Calculated properties

Q: What does r2SCAN give for CrWN2 in Amm2?
A: The mass per unit volume is 10.77 g cm⁻³ and the atomisation energy per atom is 5.88 eV per atom.

Q: What does r2SCAN+rVV10 give for BaCuP in P63/mmc?
A: The magnetization M is 0.00 μB per atom.

Q: What does PBEsol give for Ir2RhPt in P4mm?
A: The intrinsic resistivity at 300 K is 7.0 μΩ-cm.

Q: What does GLLB-SC give for HfZr2Se6 in R-3?
A: The theoretical Eg is 0.69 eV.

Task: estimate the PBE result for ScNiAl2 in Pnma.
Answer: mass per unit volume 4.07 g cm⁻³, formation energy ΔEcp relative to the most competing phases 45 meV/atom, atomisation energy per atom 4.55 eV per atom and N(EF) 0.62 per eV per atom

Task: estimate the r2SCAN+rVV10 result for Na2Tl10O5I2 in C2/m.
Answer: G 8 GPa and Young's modulus 21 GPa

Task: estimate the PBEsol on HSE06 bands + spin-orbit coupling result for ordered AlP0.5As0.5 in P-4m2 (+4.5% biaxial strain in the (001) plane) (remark: doubtful).
Answer: spherically averaged electron mobility μn (300 K) 368.4 cm² V⁻¹ s⁻¹, electron mobility (strain-plane average, 300 K) 464.1 cm² V⁻¹ s⁻¹ and electron mobility μe normal to the strain plane at 300 K 177.1 cm² V⁻¹ s⁻¹

Task: estimate the SevenNet-0 (machine-learned potential) result for W2TaC3 in P-6m2.
Answer: volume 11.0 Å3/atom

Q: What does r2SCAN+rVV10 give for Cs2FeBr6 in Fm-3m?
A: The mass per unit volume is 4.60 g cm⁻³, the formation energy ΔEcp relative to the most competing phases is 44 meV/atom, the atomisation energy per atom is 2.97 eV per atom and the N(EF) is 0.47 per eV per atom.

Q: What does r2SCAN+rVV10 give for CsLi2Br3 in Cmc21?
A: The mass per unit volume is 3.57 g cm⁻³, the formation energy ΔEcp relative to the most competing phases is 7 meV/atom and the atomisation energy per atom is 3.25 eV per atom.

Task: estimate the LDA result for Ba2ScGaO5 in Imma.
Answer: mass per unit volume 5.97 g cm⁻³

Q: What does r2SCAN give for rhombohedral perovskite KNbO3?
A: The E_f is -2.78 eV per atom.
In experiments on KNbO3 (orthorhombic perovskite, Amm2), the formation enthalpy is -1336 kJ/mol (powder, 298 K, oxide melt solution calorimetry with thermochemical cycle).

Q: What does MACE-MPA-0+D3(BJ) (machine-learned potential) give for a sheet of Janus SnSSe in P3m1 (3 layers)?
A: The cleavage energy Ecl is 0.38 J m-2.

Task: estimate the r2SCAN result for K2NbI4F2 in I4/mmm.
Answer: theoretical lowest direct bandgap 1.71 eV

Q: What does r2SCAN+rVV10 give for BiCrS3 in R3c?
A: The me* is 0.88 m_0.

Q: What does r2SCAN give for LiTaMoO6 in R3?
A: The volume is 11.6 Å3/atom.

Task: estimate the r2SCAN result for LiGa2F5 in C2.
Answer: volume 16.7 Å3/atom

Q: What does r2SCAN give for YRhTe in F-43m?
A: The volume is 22.9 Å3/atom.

Q: What does LDA give for a sheet of SnCuO2 in P4mm (2 layers) (remark: doubtful: it includes the strain energy of another functional's geometry)?
A: The cleavage energy Ecl is 0.44 J m-2.

Q: What does r2SCAN give for BiCuF6 in R-3?
A: The mass per unit volume is 7.21 g cm⁻³ and the atomisation energy per atom is 3.48 eV per atom.

Task: estimate the MACE-MPA-0 (machine-learned potential) result for AlHfCN in R3m.
Answer: E_f -0.87 eV per atom

Q: What does PBEsol give for La2MgTiO6 in P21/m?
A: The magnetization M is 0.00 μB per atom.

Q: What does HSE06@PBE give for Ca3SbCl3 in Pm-3m?
A: The theoretical Eg is 2.76 eV.

Q: What does a switching path (energies and Berry phases in r2SCAN+rVV10) give for CsAcGeTe4 in P21?
A: The ideal switching field is 5.1 MV/cm.